Simulation summary

Compound, Symmetry, Case, Functional, Remark, net spin moment [μB/atom], experiment
Fe3MnCo4, Im-3m, -, DFT (PBEsol), -, 2.26, -
Ti10Ge5Si, I422, -, r2SCAN meta-GGA, -, 0.00, -
FeMo2B2, Immm, -, r2SCAN meta-GGA, -, 0.00, -
Sn3Np, P4/mmm, "(100) biaxial strain, ε∥ = +1.5%, ε⊥ = 0", MGGAC, -, 0.00, -
CuCaAs2O7, P2_1/c, -, r²SCAN+U, -, 0.00, -
AlInCu2S4, I-4, -, HSE06 hybrid DFT, -, 0.00, -
ReF6, R-3, -, PBEsol+SOC, -, 0.10, -
CuSiAsTe, Pmn2_1, -, r2SCAN meta-GGA, -, 0.00, -
SrLaO4, Cm, -, r2SCAN meta-GGA, -, 0.17, -
RuP4, P41212, -, r2SCAN meta-GGA, -, 0.00, -
Cu3GeF8, C222, -, r2SCAN meta-GGA, -, 0.08, -
hexagonal Fe2P, -, -, PBE+U, in its own antiferromagnetic order, 0.00, "saturation moment per atom 0.9567 μB (hexagonal Fe2P type, magnetisation)"